DFT results

With r2SCAN+rVV10, we obtain for triclinic InSe₃ (indium selenide) (P1) a bulk modulus of 20 GPa.
Calculations on monoclinic YTaN₂O (P2₁/c) with MACE-MPA-0 (machine-learned potential) yield a bulk modulus of 179 GPa.
With AFQMC, under hydrostatic pressure, we obtain for diopside (calcium magnesium metasilicate) (C2/c) (on the r2SCAN structure) (remark: in a supercell of 20 atoms, carried to the infinite crystal by the RPA) a bulk modulus of 112 GPa. When CaMgSi2O6 (C2/c) is measured, the bulk modulus is 113 GPa (clinopyroxene, elasticity measurement).
Calculations on rhombohedral BSiPN₄ (R3) with PBEsol+D3 yield a bulk modulus of 204 GPa.
Calculations on Li4IrO4 (I4/m) with DFT-r2SCAN yield a bulk modulus of 66 GPa.
Calculations on orthorhombic Sb₃AsS₆ (Pmn2₁) with r2SCAN+rVV10 yield a bulk modulus of 28 GPa.
Calculations on tetragonal Zr₆Sn₂O (zirconium tin oxide) (P4/mnc) with DFT-PBEsol yield a bulk modulus of 128 GPa.
With DFT-r2SCAN, we obtain for Pb8Cr7SiO32 (P1) a bulk modulus of 33 GPa.
With DFT-r2SCAN, we obtain for SrLa2Pd9 (R-3m) a bulk modulus of 117 GPa.
With DFT-r2SCAN, we obtain for monoclinic Ba₃MgSn₃ intermetallic (C2/m) a bulk modulus of 32 GPa.
With PET-OMat-S (machine-learned potential), we obtain for Ba4Zn3AgGe4 (I-42m) a bulk modulus of 34 GPa.
With DFT-PBEsol, we obtain for triclinic Ag₂ZnGeTe₂Se₂ (P1) a bulk modulus of 52 GPa.
Calculations on Mg3IrPt2 (P4/mmm) with DFT-r2SCAN yield a bulk modulus of 143 GPa.
Calculations on orthorhombic Y₁₂Co₅Hg intermetallic (Immm) with DFT-r2SCAN yield a bulk modulus of 56 GPa.
With DFT-r2SCAN, we obtain for tetragonal PrAg₂Si₂ (praseodymium silver silicide) (I4/mmm) a bulk modulus of 101 GPa.
Calculations on rhombohedral La₄Mg₃Al intermetallic (R3̄m) with DFT-r2SCAN yield a bulk modulus of 37 GPa.
With DFT-r2SCAN, we obtain for orthorhombic HfZrIr intermetallic (Fmmm) a bulk modulus of 151 GPa.
Calculations on TiGeO4 (Cmmm) with r2SCAN+U yield a bulk modulus of 241 GPa.
Calculations on trigonal ZrTaSe₂Te₂ (P3̄m1) with HSE06+D3(BJ) yield a bulk modulus of 48 GPa.
With DFT-r2SCAN, we obtain for beta-Y2Si2O7 (C2/m) a bulk modulus of 148 GPa. When Y2Si2O7 (γ, P21/c) is measured, the bulk modulus is 112 GPa (ceramic).
Calculations on tetragonal CuAu₂AlTe₄ (copper gold aluminum telluride) (I4̄2m) with r2SCAN+rVV10 yield a bulk modulus of 62 GPa.
With DFT-r2SCAN, we obtain for tetragonal Sr₂Pt₃AuGa₄ intermetallic (P4̄m2) a bulk modulus of 100 GPa.
With DFT-r2SCAN, we obtain for rhombohedral Ba₁₂SrAu₇ intermetallic (R3̄) a bulk modulus of 16 GPa.
Calculations on Sn4SbTe3 (I4/mmm) with r2SCAN+rVV10 yield a bulk modulus of 49 GPa.
Calculations on tetragonal NiAu₄Zn₅ intermetallic (P4/mmm) with DFT-r2SCAN yield a bulk modulus of 141 GPa.
Calculations on rhombohedral Sc₂CuAl₃ intermetallic (R3̄m) with DFT-PBEsol yield a bulk modulus of 99 GPa.
With DFT-r2SCAN, we obtain for hexagonal Hf₆NiTe₂ (hafnium nickel telluride) (P6̄2m) a bulk modulus of 132 GPa.
Calculations on tetragonal Sr₂PtN₂ (strontium platinum nitride) (I4/mmm) with DFT-r2SCAN yield a bulk modulus of 78 GPa.
With DFT-r2SCAN, we obtain for kotulskite (palladium monotelluride) a bulk modulus of 105 GPa.
With DFT-r2SCAN, we obtain for monoclinic ZrTi₅N₆ (zirconium titanium nitride) (C2/m) a bulk modulus of 284 GPa.
Calculations on tetragonal VCrMn intermetallic (P4mm) with DFT-r2SCAN yield a bulk modulus of 99 GPa.
With DFT-r2SCAN, we obtain for Hf3ZrC (Pm-3m) a bulk modulus of 143 GPa.